Calculated properties

Crystal	Symmetry	System	Method	Result	experimental value
V$_4$ZnC$_3$	P6$_3$/mmc	-	r²SCAN	E$_{hull}$ 47 meV per atom; crystal binding energy relative to isolated atoms 5.89 eV atom⁻¹; density of states at the Fermi energy 0.41 per eV per atom; unrenormalised electronic heat capacity coefficient 7.68 mJ/(mol K²); crystallographic density D$_x$ 6.12 g/cm³	-
Y$_4$Pd$_{12}$Al	Im$\bar{3}$m	-	r²SCAN	E$_{hull}$ 0.0 meV per atom; crystal binding energy relative to isolated atoms 5.01 eV atom⁻¹; density of states at the Fermi energy 0.12 per eV per atom; unrenormalised electronic heat capacity coefficient 4.9 mJ/(mol K²); crystallographic density D$_x$ 9.36 g/cm³	-
Sr$_2$PdAgN	P4/mmm	-	r²SCAN	E$_{hull}$ 105 meV per atom; crystal binding energy relative to isolated atoms 3.53 eV atom⁻¹; density of states at the Fermi energy 0.35 per eV per atom; unrenormalised electronic heat capacity coefficient 4.10 mJ/(mol K²); crystallographic density D$_x$ 5.96 g/cm³	-
titanium(II) oxide (TiO)	P$\bar{6}$2m	+1.5% equibiaxial strain in (0001)	PBEsol+DMFT	γ 0.622 mJ/(mol K²)	-
Ti$_6$TaIn	R$\bar{3}$m	-	r²SCAN	E$_{hull}$ 39 meV per atom; crystal binding energy relative to isolated atoms 4.87 eV atom⁻¹; density of states at the Fermi energy 1.00 per eV per atom; unrenormalised electronic heat capacity coefficient 18.80 mJ/(mol K²); crystallographic density D$_x$ 6.66 g/cm³; ΔH$_f$ (incl. SOC) -0.063 eV atom⁻¹	-
Hf$_2$Ir$_2$Co$_2$InGa	P$\bar{4}$m2	100% unlike-species pairs, P$\bar{4}$m2 ordering	PBEsol+DMFT	γ 43.504 mJ/(mol K²)	-
CaAu3In3	Pmmn	-	r²SCAN	E$_{hull}$ 9 meV per atom; crystal binding energy relative to isolated atoms 3.31 eV atom⁻¹; density of states at the Fermi energy 0.32 per eV per atom; unrenormalised electronic heat capacity coefficient 5.25 mJ/(mol K²); crystallographic density D$_x$ 10.12 g/cm³; ΔH$_f$ (incl. SOC) -0.526 eV atom⁻¹	-
monocalcium dialuminate (CaAl$_4$O$_7$)	C2/c	-	first-order quasi-harmonic phonons in HSE06 (with r2SCAN's k-mesh correction)	average linear thermal expansion coefficient at 300 K (HSE06) 2.8 ppm/°C; HSE06 average coefficient of linear thermal expansion between 300 and 1000 K 4.4 ppm/°C; mode-averaged Gruneisen parameter ⟨γ⟩ from HSE06 at T = 300 K 0.45; isochoric temperature derivative of pressure at 300 K from the HSE06 hybrid functional 1.00 MPa/K; Reuss bulk modulus B$_R$ at 300 K (HSE06) 118.2 GPa; HSE06 isobaric heat capacity at 300 K 199 J/(mol K)	linear thermal expansion coefficient 5 10⁻⁶/K (273 to 1123 K), bulk modulus 123 GPa (single crystal, high-pressure synchrotron single-crystal X-ray diffraction), heat capacity 199.6 J/(mol K) (298 K)
PdPt7Si4	I-42m	-	PBEsol+DMFT	γ 6.64 mJ/(mol K²)	-
Ru2CuO6	P42/mnm	(100) surface, 4.5 Å film	PBEsol+DMFT	γ 46.953 mJ/(mol K²)	-
Sc2CrRh9	P4/mmm	-	r²SCAN	E$_{hull}$ 8 meV per atom; crystal binding energy relative to isolated atoms 5.52 eV atom⁻¹; density of states at the Fermi energy 0.86 per eV per atom; unrenormalised electronic heat capacity coefficient 24.2 mJ/(mol K²); crystallographic density D$_x$ 10.28 g/cm³	-
CoInAl$_4$	Pmma	-	r²SCAN	E$_{hull}$ 89 meV per atom; crystal binding energy relative to isolated atoms 3.75 eV atom⁻¹; density of states at the Fermi energy 0.33 per eV per atom; unrenormalised electronic heat capacity coefficient 4.62 mJ/(mol K²); crystallographic density D$_x$ 4.76 g/cm³	-